Compound  Space group  System  experiment  Functional  Remark  Result
Ni4S  P-421c  -  -  r2SCAN meta-GGA  -  interband ε2 (3 eV) 15; interband ε2 (5 eV) 6.6
Sc2AsS  R-3m  -  -  r2SCAN meta-GGA  -  plasma energy (a) 4.8 eV; plasma energy (c) 5.1 eV
monoclinic Co₂(OH)₃Cl  C2/m  at 300 K  -  r2SCAN+U  -  cubic forces at classical thermal displacements percent of harmonic 19
monoclinic CsH₃PO₃F  P2₁/c  -  -  r2SCAN and r2SCAN+rVV10  -  static dielectric constant 5.4
cubic LiCaCoH₆  F-43m  -  -  MACE-MPA-0+D3(BJ) (machine-learned potential)  -  longitudinal speed of sound in a polycrystal 6.254 km/s; transverse speed of sound in a polycrystal 3.666 km/s; elastic Debye temperature 599.0 K
6R-CaGe₂  R-3m  -  -  r2SCAN with spin–orbit coupling  The undoped crystal's own electrons and holes change the coefficient by 10 μV/K or more up to 10²⁰ per cm³ at 300 K, up to 10²⁰ at 600 K and up to 10²⁰ at 900 K, and the second set's often at heavier doping and lower temperature too. Those values, of which some even have their sign reversed, hang on the overlap, and on giving electrons and holes the same relaxation time. r2SCAN can close a real gap. HSE06 gives these bands no gap  undoped Seebeck coefficient (a, 300 K) -60 μV/K; undoped Seebeck coefficient (a, 600 K) -90 μV/K; undoped Seebeck coefficient (a, 900 K) -105 μV/K; undoped Seebeck coefficient (c, 300 K) -7 μV/K
BaPd3Sb2  C2/m  -  -  r2SCAN meta-GGA  -  mean Bader charge (Ba) 1.30 e; mean Bader charge (Pd) -0.40 e; mean Bader charge (Sb) -0.05 e
monoclinic RbSrBeCl₅  C2/c  -  -  r2SCAN with spin–orbit coupling  -  valence spin splitting 0.00 meV; valence spin splitting coefficient α 0.00 eV Å; conduction spin splitting 0.00 meV; conduction spin splitting coefficient α 0.00 eV Å
tetragonal YPd₅As  P4/mmm  (001) face, top layer a half layer of As, then 2 Pd  -  r2SCAN meta-GGA  -  outer atoms move out from slab middle (As) -0.39 Å
monoclinic C₄H₈N₂O₄  C2/m  at 6 GPa  C4H8N2O4 (C2/m) at ambient pressure: volume 9.35 Å³/atom (diffraction)  HSE06+D3  -  volume 7.8 Å³ per atom
trigonal RbCaYCl₆  P-31c  -  -  r2SCAN+rVV10  -  nearest neighbours (Y–Cl) 2.64 Å; nearest neighbours (Ca–Cl) 2.73 Å; nearest neighbours (Rb–Cl) 3.24 Å
monoclinic BiRuTe  P2₁/c  -  -  HSE06 hybrid DFT  -  calculated band gap 0.82 eV
Zr4AuC2Bi  P-6m2  -  -  r2SCAN meta-GGA  -  colour CIELAB (L*) 76; colour CIELAB (a*) 1; colour CIELAB (b*) 10; colour CIELAB (C*) 10
ZnSiAsP  I212121  at 300 K  -  r2SCAN meta-GGA  -  frequency below which heat is carried in 100 nm grains (50%) 72 cm-1; frequency below which heat is carried in 100 nm grains (90%) 169 cm-1
trigonal MgInP  P3m1  -  -  r2SCAN meta-GGA  -  density 4.182 g/cm³; mean distance to the nearest neighbour 2.620 Å; lattice constant a 3.889 Å; lattice constant c 5.155 Å; mean distance from the Mg site to its 3 nearest neighbours 2.584 Å
monoclinic KCaCuCl₄  P2₁/m  -  -  r2SCAN+rVV10 shifted to the HSE06 gap  -  onset of direct absorption at 1 per μm 4.87 eV; calculated onset above band gap 0.39 eV; onset of direct absorption at 10 per μm 5.82 eV; direct absorption at 589 nm 0.00 per μm; efficiency of an ideal solar cell 0.5 μm thick by direct absorption 0.0 %
2H-AgCoO₂  P6₃/mmc  Liᵢ, in the growth that favours it most  -  r2SCAN with HSE06 band edges  -  formation energy with Fermi level in mid gap 2.27 eV
tetragonal Y₂AuO₂  I4/mmm  -  -  r2SCAN meta-GGA  -  plasma frequency 4.19 eV; rms Fermi velocity 8.30 ×10⁵ m/s; resistivity times mean free path 23.4 ×10⁻¹⁶ Ω m²; lowest plasma frequency 0.48 eV; highest plasma frequency 5.12 eV; resistivity times mean free path along best axis 15.6 ×10⁻¹⁶ Ω m²
orthorhombic MnFeCo₆  Amm2  -  -  r2SCAN meta-GGA  -  volume 11.4 Å³ per atom
monoclinic Ca₂GeS₄  P2₁  -  -  HSE06 hybrid DFT  -  calculated band gap 3.53 eV
orthorhombic BaPdP₂  Cmcm  -  -  r2SCAN meta-GGA  -  volume 21.3 Å³ per atom
tetragonal Co₅Pt  P4/mmm  -  -  r2SCAN with spin–orbit coupling  -  spin magnetisation 1.64 T
monoclinic Sr₃MgGe₂O₈  C2/c  -  -  r2SCAN meta-GGA  -  elastic constant (C44) 50.0 GPa; elastic constant (C55) 44.6 GPa; elastic constant (C66) 61.9 GPa; elastic constant (C15) 3.3 GPa; elastic constant (C25) 11.2 GPa; elastic constant (C35) 3.6 GPa
beta-Zn2V2O7  C2/m  holes  -  r2SCAN with spin–orbit coupling  -  highest power factor over relaxation time (300 K) 18 ×10¹⁰ W/(m K² s); highest power factor over relaxation time (600 K) 37 ×10¹⁰ W/(m K² s); highest power factor over relaxation time (900 K) 43 ×10¹⁰ W/(m K² s)
rhombohedral Sr₆YFe(BO₃)₆  R-3  -  -  r2SCAN+U and HSE06  -  strongest infrared line 1192 cm-1; strongest infrared line's intensity 7789 km/mol; total infrared intensity 24994 km/mol; highest polar longitudinal frequency 1352 cm-1
cubic BaPd₄Bi₁₂  Im-3  -  -  r2SCAN+rVV10  -  field gradient's asymmetry (Bi) 0.82; quadrupole coupling size (Bi) 125 MHz; highest NQR line (Bi) 19.6 MHz
tetragonal Sr₄SnS₅  I4  at 300 K  -  r2SCAN+rVV10  -  median free path (heat carriers) 20 nm; median speed (heat carriers) 2.2 km/s; median lifetime (heat carriers) 7.9 ps
monoclinic Mg₃Al₁₄O₂₄  Cm  -  -  r2SCAN meta-GGA  -  net magnetic moment 0.00 μB per atom
tetragonal TmPaN₂Se  I4mm  -  -  r2SCAN shifted to the HSE06 gap  -  refractive index at long wavelengths 2.88; electronic permittivity 8.30; refractive index at 589 nm 3.18; birefringence at long wavelengths 0.292; birefringence at 589 nm 0.396; onset of direct absorption at 1 per μm 2.68 eV
monoclinic FeV₂O₆  C2/m  -  -  r2SCAN+U  -  calculated gap slope with log volume 0.98 eV; log moment slope with log volume 0.01
tetragonal MgTaIr₂  I4/mmm  -  -  r2SCAN meta-GGA  -  net magnetic moment 0.00 μB per atom
tetragonal Zr₄CoAg  P4/mmm  (110) face, 4.5 Å film  -  HSE06 hybrid DFT  -  density of states within about 0.2 eV of the Fermi level 0.523 states/eV per atom; largest spin moment on one atom 1.619 μB